Calculated properties

PBEsol on HSE06 bands predicts that mobile electrons in β-tellurium trioxide has a ħω_max of 111 meV.
a dielectric-dependent hybrid + SOC predicts that the interface of β-Al₀.₂₅In₀.₂₅Ga₁.₅O₃ with β-Al₀.₇₅In₀.₅Ga₀.₇₅O₃ (substrate: β-Al₀.₇₅In₀.₅Ga₀.₇₅O₃(010)) has a conduction band offset E_c(β-Al₀.₇₅In₀.₅Ga₀.₇₅O₃) − E_c(β-Al₀.₂₅In₀.₂₅Ga₁.₅O₃) of 0.0319 eV, a calculated band gap E_g of β-Al₀.₂₅In₀.₂₅Ga₁.₅O₃ of 4.91 eV and a calculated band gap E_g of β-Al₀.₇₅In₀.₅Ga₀.₇₅O₃ of 4.95 eV.
r2SCAN+rVV10 gives a bcc tungsten(110)/orthorhombic BaCu₂Se₂(001) stack (remark: this method failed a lab check: work of separation) an interfacial work of separation of 2.75 J/m^2.
r²SCAN predicts that bismuth pyrotitanate (Bi₂Ti₂O₇) in C2/m, No. 12 has a calculated minimum direct energy gap of 3.19 eV and a bandgap calculated with spin–orbit coupling (SOC) of 2.79 eV. Experimentally, Bi2Ti2O7 (Fd-3m) has a band gap of 3.0 eV. Experimentally, Bi2Ti2O7 (pyrochlore, Fd-3m) has a band gap of 2.8 eV (approximate).
LDA gives ordered GaAs₀.₂₅P₀.₂₅Sb₀.₅ in I-4, No. 82 (uniaxial strain ε = +1.5% along [100]) a lowest optical-branch frequency at the BZ center (negative for an imaginary mode) of 67.46 cm⁻¹.
LDA predicts that BiSSbSe₂ in Cm, No. 8 (remark: doubtful: it includes the strain energy of another functional's geometry) has a ΔH_f of -0.31 eV per atom.
r2SCAN+rVV10 predicts that ordered Mg₀.₇₅Hg₀.₂₅Te in P-43m, No. 215 has a vibrational free energy at 50 K of 24 meV/atom, a vibrational free energy at 100 K of 17 meV/atom, a vibrational free energy at 200 K of -10 meV/atom, a vibrational free energy at 298 K of -48 meV/atom, a vibrational free energy at 600 K of -209 meV/atom and a vibrational free energy at 1000 K of -481 meV/atom.
r²SCAN predicts that CaRh₂ in Fd-3m, No. 227 has a SC gap of 3.3 meV, a relative width of the superconducting gap distribution of 19 %, a London penetration depth λ_L of 68 nm, a coherence length in the superconducting state of 8.2 nm, a renormalized Sommerfeld coefficient γ_0(1 + λ_ep) of 24 mJ/(K² mol of formula units) and a N_↑(E_F) + N_↓(E_F) of 1.21 per eV per atom.
r2SCAN+rVV10 gives Cd₂PmSn in P4/mmm, No. 123 an atomic volume of 24.4 Å3/atom.
r²SCAN gives CuAl in Pm-3m (on the lattice of NiAl) (remark: without LO-TO splitting) a highest phonon wavenumber at q = 0 (without LO–TO splitting) of 316 cm⁻¹.
r2SCAN+rVV10 gives P4/mmm NbIr(101) on R3m Sb2TeSe2(0001) a shortest interfacial contact distance of 2.65 Å.
AK13 predicts that ordered GaSe₀.₅S₀.₅ in P2/m, No. 10 (+1% [010] uniaxial strain, lateral dimensions fixed) has a calculated band gap E_g of 1.99 eV.
r2SCAN+rVV10 with HSE06 band edges gives a Sb dopant on a Sn site in Se₈Sn₃Te in R-3m, No. 166 an unpaired electron count at charge +1 of 0.00, an unpaired electron count at charge 0 of 1 and an unpaired electron count at charge -1 of 0.00.
PBEsol+DMFT at 600 K with a fixed double counting predicts that Al₂Co₃Ge₂ in Immm, No. 71 has a magnetic-ion character at the poorer band edge in DMFT, set to 0 if gapless or if a wide band determines the gap of 0.00 % and a DMFT lasting moment m averaged over the Co sites of 0.17 Bohr magnetons.
r²SCAN gives La2OSe2 in P21/c a n(La 5d) per atom summed over filled states of 1.5, a centre of gravity of the occupied La 5d states with respect to the top of the valence band of -2.59 eV, a n(La 4f) per atom summed over filled states of 0.2, a centre of gravity of the occupied La 4f states with respect to the top of the valence band of -1.63 eV, a n(O 2p) per atom summed over filled states of 4.7 and a centre of gravity of the occupied O 2p states with respect to the top of the valence band of -2.86 eV.
r²SCAN gives IrLa₂ in Cmc2₁, No. 36 an energy above the convex hull of 45 meV/atom, an atomisation energy per atom of 5.63 eV per atom, a density ρ of 8.88 g cm⁻³ and a heat of formation with spin-orbit effects included of -0.618 eV per atom.
r²SCAN predicts that B₂Fe₄Ta in Cmmm, No. 65 has a total magnetic moment per atom of 1.34 μ_B/atom.
evGW@r2SCAN predicts that SSb₂SeTe in P2₁/m, No. 11 (+1% (010) biaxial strain) has a calculated smallest valence-to-conduction band gap at the same k-point of 0.654 eV.
r2SCAN+U predicts that B₇FMn₃O₁₃ boracite (T = 300 K) has an a-axis κ_ph within one 100 nm crystallite of 4.7 W/m·K, a lattice thermal conductivity along the b axis within a single 100 nm grain of 4.7 W/m·K and a c-axis κ_ph within one 100 nm crystallite of 5.2 W/m·K.
B3LYP gives O₂₁Pb₄Se₆V₂ in Fdd2, No. 43 an a-axis length of 12.359 Å, a lattice parameter b of 26.483 Å and a length of lattice vector c of 13.729 Å. Measurements on it find a = 12.215, b = 25.029 Å (single crystal, 296 K, single-crystal X-ray diffraction, on the paper's own axes).
r²SCAN gives Pd₆YZn in P4/mmm, No. 123 a closest Pd–Pd contact distance of 2.72 Å, a Pd–Zn nearest-neighbor distance of 2.72 Å and an Y–Pd nearest-neighbor distance of 2.85 Å.
r2SCAN+U predicts that SrCoF5 in C2/c has a hole effective mass along [010] of 2.2 m_0.
r2SCAN+rVV10 gives ordered LaSe₀.₂₅S₀.₇₅ in Cmmm, No. 65 a N(E_F) of 0.54 per eV per atom.
r²SCAN predicts that MgHf5Pd6 in Immm has a hyperbolic spectral bandwidth Δ(ħω) of 0.00 eV and an average interband ε₂ between 800 and 2500 nm of 40.
G0W0 from r2SCAN, before the exciton predicts that Be₂Se₃Zn in Cc, No. 9 has a calculated G0W0 band gap without excitonic effects of 4.16 eV.
r2SCAN+rVV10 predicts that C₁₈H₁₀Cl₂N₂ in P2₁/c, No. 14 has a Cl quadrupolar coupling magnitude of 69.8 MHz and a highest pure quadrupole resonance frequency of chlorine of 35.0 MHz.
r²SCAN gives Br₆KNaPbSn in R3, No. 146 a ΔH_f of -1.42 eV per atom.
r2SCAN with HSE06 band edges gives a Cu antisite on the Mg site in As₄Cu₂Mg₂Sr₃ in P-3m1, No. 164 (Δμ at the growth limit of lowest defect ΔH_f) a formation energy in the 0 charge state with the Fermi level at the valence band maximum of 0.32 eV and a formation energy in the -1 charge state with the Fermi level at the valence band maximum of 0.34 eV.
HSE06 predicts that P on Te's site next to interstitial H in zinc-blende CdTe in F-43m has a μ_spin(q = 0) of 0 Bohr magnetons.
r²SCAN predicts that Li2RuO3 in C2/m has a bulk modulus K of 130 GPa.
r²SCAN gives the As₂Li₄Y (10-17) surface in R-3m, No. 166 a surface energy per unit area of 0.69 J/m^2.
r2SCAN+rVV10 with HSE06 band edges gives a Se monovacancy in rock-salt calcium selenide (remark: further charges may be stable) a zero-phonon line energy E_ZPL for capture of an electron by the defect with charge +2 of 1.77 eV, a relaxation energy E_rel (electron capture, initial charge +2) of 0.44 eV, a mean energy of the phonons coupled to electron capture by a center of charge +2 of 25 meV, a lower limit of the Huang-Rhys parameter for electron capture at q = +2 of 17.2, a classical barrier for nonradiative electron capture in the +2 charge state of 1.02 eV and an emission peak energy for radiative electron capture in charge state +2 of 1.33 eV.